Computed values

(001) tetragonal Ba2NbO4 surface (I4/mmm), d_slab = 13.2 Å | PBEsol+DMFT | γel: 10.297 mJ/(mol K²)
tetragonal CaNi2As2 (P4/nmm) | PBEsol+DMFT | γel: 8.855 mJ/(mol K²) [observed: CaNi2As2 (I4/mmm): Sommerfeld coefficient = 9.3 mJ/(mol K²) (from 2 to 10 K, from the heat capacity, on a single crystal)]
tetragonal MoCo3Ga2 (P4/mmm) | r²SCAN | ΔE_hull: 49 meV per atom | E_coh per atom: 4.35 eV per atom | N(EF): 0.41 per eV per atom | Sommerfeld constant without mass enhancement: 5.88 mJ/(mol K²) | D_calc: 9.32 g/cc
Pd3Te4 (R-3m) | r2SCAN+rVV10 | ΔE_hull: 32 meV per atom | E_coh per atom: 3.67 eV per atom | N(EF): 0.38 per eV per atom | Sommerfeld constant without mass enhancement: 6.23 mJ/(mol K²) | D_calc: 8.46 g/cc | formation energy E_f calculated with spin–orbit coupling (SOC): -0.325 eV per atom
SrYPd2In4 (Amm2) | r²SCAN | ΔE_hull: 29 meV per atom | E_coh per atom: 3.67 eV per atom | N(EF): 0.49 per eV per atom | Sommerfeld constant without mass enhancement: 9.20 mJ/(mol K²) | D_calc: 7.60 g/cc
LiNdSn (P63mc) | r²SCAN | entropy of lattice vibrations at 50 K: 15.9 J/(mol K) | entropy of lattice vibrations at 100 K: 43.5 J/(mol K) | entropy of lattice vibrations at 200 K: 82.8 J/(mol K) | entropy of lattice vibrations at 298 K: 109.5 J/(mol K) | entropy of lattice vibrations at 600 K: 159.6 J/(mol K) | entropy of lattice vibrations at 1000 K: 197.4 J/(mol K)
cubic VFeNiAl (F-43m) | r²SCAN | ΔE_hull: 61 meV per atom | E_coh per atom: 4.73 eV per atom | N(EF): 0.19 per eV per atom | Sommerfeld constant without mass enhancement: 1.80 mJ/(mol K²) | D_calc: 6.76 g/cc
hexagonal KHgSb (P63/mmc) | r2SCAN+rVV10 | ΔE_hull: 0.0 meV per atom | E_coh per atom: 1.93 eV per atom | N(EF): 0.03 per eV per atom | Sommerfeld constant without mass enhancement: 0.21 mJ/(mol K²) | D_calc: 5.99 g/cc | formation energy E_f calculated with spin–orbit coupling (SOC): -0.474 eV per atom